Hf₃Ta₂Ge₃ [P6₃/mcm, hexagonal], (11-22) face by DFT (PBEsol) -> work function 4.03 eV
MgZnSe2 [P-6m2], +2% uniaxial strain along [0001] by DFT (PBEsol) -> mean transverse strain -0.432 %
Ni₅Pd [Cmmm, orthorhombic] by DFT (r2SCAN) -> magnetisation 0.71 T, spin polarisation at Fermi level -77 %
Sc₄Sn₃ [I-43d, cubic], neutral vacancy on the Sn sublattice, supercell of 28 atoms, under tin-rich conditions by DFT (PBEsol) -> defect formation energy 3.18 eV
Ca4CoO6 [R-3c] by r²SCAN+U -> energy above hull 20 meV/atom, density 3.95 g/cm³
Zr₂Se [P6₃/mmc, hexagonal] by DFT (r2SCAN) -> product of λ and the phonons' mean square energy 105.3 meV², logarithmic mean energy of the phonons that couple in r2SCAN, with any correction for spin-orbit coupling 15.9 meV
RbLiTiF₆ [P312, trigonal] by hybrid DFT (HSE06) -> volume 16.2 Å³/atom
AgCu₂TaSe₄ [P-42m, tetragonal] by r²SCAN+rVV10 shifted to the HSE06 gap -> computed onset above band gap 0.72 eV, onset of direct absorption at 10 per μm 3.14 eV, direct absorption at 589 nm 0.00 per μm, efficiency of an ideal solar cell 0.5 μm thick by direct absorption 3.1 %
KCdI₃ [C2/c, monoclinic] by a hybrid's calculation of manganese's light (HSE06 ΔSCF on r²SCAN+U's structure, scaled to measurement) -> energy of Mn²⁺'s emission 2.248 eV
ordered AuGa₀.₅Al₀.₅O₂ [P-3m1, trigonal], carriers: holes by full matrix elements in PBEsol, on HSE06's bands -> hole mobility from full matrix elements 120 cm²/(V s)
IrNi₂ZnB [P4/mmm, tetragonal] by hybrid DFT (HSE06) -> density of states within about 0.2 eV of the Fermi level 0.121 states/eV per atom, shear modulus (Hill average) 88.48 GPa, Young's modulus (Hill average) 232.3 GPa, elastic constant C11 369.5 GPa, elastic constant C12 95.17 GPa, elastic constant C13 106.9 GPa
MgAuAl [P4/nmm, tetragonal] by r²SCAN, for the best-conducting or the mean polarisation -> energy of the lowest plasmon for the best-conducting or the mean polarisation 8.39 eV
Sr2PtTiO6 [I4/m], electrons by r²SCAN+SOC (remark: The undoped crystal's own electrons and holes change the coefficient by 10 μV/K or more up to 10¹⁸ per cm³ at 900 K, and the second set's often at heavier doping and lower temperature too. Those values hang on the gap, and on giving electrons and holes the same relaxation time. r2SCAN usually makes a gap too narrow. HSE06 gives these bands a gap of 2.48 eV) -> highest power factor over relaxation time (300 K) 20 ×10¹⁰ W/(m K² s), highest power factor over relaxation time (600 K) 55 ×10¹⁰ W/(m K² s), highest power factor over relaxation time (900 K) 88 ×10¹⁰ W/(m K² s)
Ag₂Au₄Zn₅ [P2/m, monoclinic] by DFT (r2SCAN) -> unscreened plasma energy of free electrons 6.26 eV, least unscreened plasma energy over polarisations 5.37 eV, plasmonic quality −ε1/ε2 at 633 nm 1.2, sunlight absorbed by an opaque piece 22 %, daylight through a 10 nm film 25 %, width of hyperbolic range 0.00 eV
Hf₈CN₄ [R-3m, rhombohedral] by DFT (r2SCAN) -> nearest neighbours (Hf–N) 2.23 Å, nearest neighbours (Hf–C) 2.27 Å
NdZnAsO [P4/nmm] by r²SCAN shifted to the HSE06 gap -> refractive index at 589 nm (across c) 3.35, refractive index at 589 nm (along c) 3.05
PbPa₂O₆ [P-31m, trigonal] by r²SCAN+rVV10 -> density 8.42 g/cm³, energy above competing phases 167 meV/atom, cohesive energy 6.96 eV/atom
SrGaAlTe₄ [P4/nbm, tetragonal] by r²SCAN+rVV10 shifted to the HSE06 gap -> computed onset above band gap 0.83 eV, onset of direct absorption at 10 per μm 2.85 eV, direct absorption at 589 nm 0.31 per μm, efficiency of an ideal solar cell 0.5 μm thick by direct absorption 12.3 %
RhIrAsO₆ [P-31c, trigonal] by DFT (r2SCAN) -> field gradient's asymmetry (Rh) 0.00, field gradient Vzz (As) 2.32 ×10²¹ V/m², field gradient's asymmetry (As) 0.00, quadrupole coupling size (As) 17.4 MHz, highest NQR line (As) 8.72 MHz
Ni2CoGe [I4/mmm] by DFT (r2SCAN) -> mean Bader basin volume (Ni) 10.7 Å³, mean Bader basin volume (Co) 10.7 Å³, mean Bader basin volume (Ge) 12.8 Å³
TiTaFe₄Ge₂ [P4/mmm, tetragonal] by DFT (r2SCAN) -> shear modulus 99 GPa, Young's modulus 244 GPa
C₆H₈N₂O₂ [P-1, triclinic] by r²SCAN+rVV10 -> mean electron mass 5.40 m_e
Fe₃RhO [Pm-3m, cubic] by DFT (r2SCAN) -> absorption of a small sphere in water (400 to 700 nm) 13 μm²/μm³, absorption of a small sphere in water (700 to 1350 nm) 5.0 μm²/μm³
C₁₄H₈N₂O₄ [Pc, monoclinic] by r²SCAN+rVV10 -> energy above hull 229 meV/atom, cohesive energy 5.53 eV/atom, density 1.60 g/cm³